First-principles data

formula & symmetry & system & theory & average volume per atom [Å^3/atom] & measured \\
\hline
YCO & C2/m & - & optPBE-vdW & 14.4 & - \\
RhCo3N & Pm-3m & - & r²SCAN & 10.7 & - \\
GeSiC2 & Pmm2 & - & r²SCAN & 11.6 & - \\
stannite copper cadmium tin selenide & - & uniaxial strain ∥ [001]: +3% & HSE06 & 25.0 & unstrained Cu2CdSnSe4 (I-42m): volume = 24.26 Å³/atom (diffraction) \\
InB3P2Sb2 & Cmm2 & - & r²SCAN & 18.9 & - \\
Ga4In3N7 & R3m & - & PET-OMat-S (machine-learned potential) & 11.2 & - \\
HfTa2Pd9 & I4/mmm & - & r²SCAN & 15.4 & - \\
TaV5C4 & C2/m & - & r²SCAN & 10.8 & - \\
Cd2Mg3ZnTe6 & P1 & - & r²SCAN & 33.3 & - \\
Ta3ZnN & Cmcm & pressurized to 6 GPa & HISS & 13.7 & - \\
Cd2HfTiO6 & R3 & uniaxial strain ∥ [0001]: +3% & PBEsol & 12.6 & - \\
YNiZn4 & P6_3/mmc & - & r²SCAN & 15.7 & - \\
Y3H3I2ClBr3 & Cm & - & PET-OMat-S+D3(BJ) (machine-learned potential) & 23.0 & - \\
BiScO4 & I41md & - & HSE06 & 12.8 & - \\
Cr2Fe3Ge2 & R3m & - & r²SCAN & 13.3 & - \\
ZrPd2Au & I4/mmm & pressurized to 5 GPa & OFR2 & 16.0 & - \\